DFT results

r2SCAN+U+rVV10 gives thallium chromium oxide (TlCrO₃) (R3c, No. 161) a volume of 11.1 Å3/atom.
DFT (r2SCAN) gives rubidium sodium copper sulfide (Rb₂NaCuS₂) (C2/c, No. 15) a volume of 29.3 Å3/atom.
DFT (PBE) gives Hf₂Nb₂C₂Te₃ (P-6m2, No. 187) a volume of 20.7 Å3/atom.
DFT (PBE) gives calcium ruthenium hydride (Ca₂RuH₆) (Fm-3m, No. 225) a volume of 10.4 Å3/atom.
PET-OMAD-S (machine-learned potential) predicts that ordered ZnS₀.₅Se₀.₅ (P-4m2, No. 115) (+4.5% (001) biaxial strain) has a volume of 21.4 Å3/atom.
DFT (r2SCAN) predicts that BaSbO₂Br (Cmcm, No. 63) has a volume of 22.4 Å3/atom.
DFT (LDA) predicts that B2 MgAg (Pm-3m) (+3% biaxial strain in the (001) plane) (remark: doubtful: the k-mesh, or the interpolation on it, may be too coarse) has a volume of 17.5 Å3/atom. Experimentally, unstrained MgAg (Pm-3m) has a volume of 17.64 Å³/atom (diffraction).
DFT (PBEsol) gives hawleyite (cadmium(II) sulfide) (2 GPa) a volume of 23.9 Å3/atom. When CdS (F-43m) at ambient pressure is measured, the volume is 24.81 Å³/atom (diffraction).
DFT (r2SCAN) gives LiAlSi₂O₆ (C2/c, No. 15) (spin-unpolarized) a volume of 9.7 Å3/atom. In experiments on LiAlSi2O6 (C2/c), the volume is 9.74 Å³/atom (diffraction).
DFT (PBEsol) gives indium gold palladium germanide (InAuPdGe) (P3m1, No. 156) a volume of 19.1 Å3/atom.
DFT (r2SCAN) predicts that cesium thallium lead bromide (CsTlPbBr₆) (F-43m, No. 216) has a volume of 35.6 Å3/atom.
PET-OMAD-S (machine-learned potential) gives lanthanum rhodium silicide (LaRh₂Si₂) (I4/mmm, No. 139) a volume of 17.1 Å3/atom.
GFN1-xTB (tight binding) predicts that B₂NAs (P-4m2, No. 115) (+1% (100) biaxial strain) has a volume of 9.7 Å3/atom.
DFT (PBEsol) predicts that yttrium diboride (YB₂) (I4/mmm, No. 139) has a volume of 15.0 Å3/atom. In experiments on YB2 (P6/mmm), the volume is 11.98 Å³/atom (diffraction).
DFT (r2SCAN) predicts that GaBPSb (P3m1, No. 156) has a volume of 19.2 Å3/atom.
PET-OMat-S (machine-learned potential) gives GaBP₂ (P3m1, No. 156) a volume of 16.0 Å3/atom.
r2SCAN+rVV10 gives Y₆B₇F₆ (C2/m, No. 12) a volume of 13.3 Å3/atom.
DFT (PBEsol) predicts that potassium tungsten oxide (K₃W₄O₁₂) (P4/mmm, No. 123) has a volume of 12.4 Å3/atom.
DFT (r2SCAN) predicts that yttrium ruthenium arsenide (Y₃RuAs₂) (P-3m1, No. 164) has a volume of 24.2 Å3/atom.
r2SCAN+rVV10 predicts that sodium lithium gold telluride (Na₂LiAuTe₂) (C2/c, No. 15) has a volume of 28.1 Å3/atom.
r2SCAN+rVV10 predicts that K4TeSe2 (R-3m) has a volume of 36.2 Å3/atom.
r2SCAN+rVV10 predicts that In₄SiS₄ (Cc, No. 9) has a volume of 25.4 Å3/atom.
PET-MAD-S 1.6 (machine-learned potential) gives niobium tantalum titanium silicide (NbTaTi₂Si₄) (Pmm2, No. 25) a volume of 15.2 Å3/atom.
revTPSS predicts that PbAs₂O₆ (P-31m, No. 162) has a volume of 12.9 Å3/atom.